Calculated properties

## Al3Sb2As (Cm)
MACE-MPA-0 (machine-learned potential) results
remark: without LO-TO splitting
highest phonon wavenumber at q = 0 (without LO–TO splitting): 315 cm⁻¹

## orthorhombic perovskite CaTiO3
hybrid DFT (HSE06) results
remark: without LO-TO splitting
highest phonon wavenumber at q = 0 (without LO–TO splitting): 834 cm⁻¹

## HfS2 (R-3m), at 0.5 GPa
rev-vdW-DF2 results
remark: without LO-TO splitting
highest phonon wavenumber at q = 0 (without LO–TO splitting): 328 cm⁻¹
experimental value: HfS2 (1T, P-3m1) at ambient pressure: highest zone-centre phonon = 337.4 cm⁻¹ (single crystal, 300 K, Raman scattering)

## Ag2GaInO4 (P-3m1)
DFT (r2SCAN) results
remark: without LO-TO splitting
highest phonon wavenumber at q = 0 (without LO–TO splitting): 669 cm⁻¹

## ordered CaTe0.75S0.25 (P2/c)
r2SCAN+rVV10 results
remark: without LO-TO splitting
highest phonon wavenumber at q = 0 (without LO–TO splitting): 244 cm⁻¹

## hexagonal-diamond Ge, under uniaxial strain of +1% in the [1-100] direction
Tersoff (force field) results
remark: without LO-TO splitting
highest phonon wavenumber at q = 0 (without LO–TO splitting): 329 cm⁻¹
experimental value: unstrained Ge (4-layer polytype, P63/mmc): highest zone-centre phonon = 299 cm⁻¹ (powder, Raman)

## ZrTa2C (P63/mmc)
PET-OMat-S (machine-learned potential) results
remark: without LO-TO splitting
highest phonon wavenumber at q = 0 (without LO–TO splitting): 616 cm⁻¹

## ordered Cu3Sn0.5Ge0.5 (P4/mmm)
DFT (PBEsol) results
remark: without LO-TO splitting
highest phonon wavenumber at q = 0 (without LO–TO splitting): 217 cm⁻¹

## IrNiCu (I4mm)
hybrid DFT (HSE06) results
remark: without LO-TO splitting
highest phonon wavenumber at q = 0 (without LO–TO splitting): 262 cm⁻¹

## LaScAl2 (Fm-3m)
PET-OMAD-S (machine-learned potential) results
remark: without LO-TO splitting
highest phonon wavenumber at q = 0 (without LO–TO splitting): 235 cm⁻¹

## SrPtGa2Si (I4mm)
PET-OMAD-S (machine-learned potential) results
remark: without LO-TO splitting
highest phonon wavenumber at q = 0 (without LO–TO splitting): 335 cm⁻¹

## ordered AgGaSe0.5S0.5Te (C2), +0.5% biaxial strain parallel to (001)
DFT (r2SCAN) results
remark: without LO-TO splitting
highest phonon wavenumber at q = 0 (without LO–TO splitting): 316 cm⁻¹

## Y3AlO6 (Cmc21)
r2SCAN0 results
remark: without LO-TO splitting
highest phonon wavenumber at q = 0 (without LO–TO splitting): 778 cm⁻¹

## ordered Ga0.75Al0.25As0.5Sb0.5 (Pmm2)
PET-OMat-S (machine-learned potential) results
remark: without LO-TO splitting
highest phonon wavenumber at q = 0 (without LO–TO splitting): 338 cm⁻¹

## ZrCl3Br (Pmn21)
rVV10 results
remark: without LO-TO splitting
highest phonon wavenumber at q = 0 (without LO–TO splitting): 401 cm⁻¹

## As2S5 (C2/c)
r2SCAN+rVV10 results
remark: without LO-TO splitting
highest phonon wavenumber at q = 0 (without LO–TO splitting): 542 cm⁻¹

## AuAsP2O8 (C2/m)
DFT (r2SCAN) results
remark: has imaginary modes; without LO-TO splitting
highest phonon wavenumber at q = 0 (without LO–TO splitting): 1301 cm⁻¹

## HfPt6Ge6 (P6/mmm)
DFT (PBEsol) results
remark: without LO-TO splitting
highest phonon wavenumber at q = 0 (without LO–TO splitting): 264 cm⁻¹

## In2BAlSb2P2 (P1)
PET-OMat-S (machine-learned potential) results
remark: without LO-TO splitting
highest phonon wavenumber at q = 0 (without LO–TO splitting): 640 cm⁻¹

## Ga4Al4TeSe7 (P3m1), +2% uniaxial strain along [11-20]
PET-MAD-S 1.6+D3(BJ) (machine-learned potential) results
remark: without LO-TO splitting
highest phonon wavenumber at q = 0 (without LO–TO splitting): 439 cm⁻¹

## NaF5 (I41/amd)
PET-MAD-S 1.6 (machine-learned potential) results
remark: without LO-TO splitting
highest phonon wavenumber at q = 0 (without LO–TO splitting): 617 cm⁻¹

## Cd3ZnS3Te (Pm)
DFT (PBEsol) results
remark: without LO-TO splitting
highest phonon wavenumber at q = 0 (without LO–TO splitting): 302 cm⁻¹

## ScZrGa4 (F-43m)
MACE-MPA-0 (machine-learned potential) results
remark: without LO-TO splitting
highest phonon wavenumber at q = 0 (without LO–TO splitting): 273 cm⁻¹

## Ag2Cu3Zn (P4/mmm)
hybrid DFT (HSE06) results
remark: without LO-TO splitting
highest phonon wavenumber at q = 0 (without LO–TO splitting): 198 cm⁻¹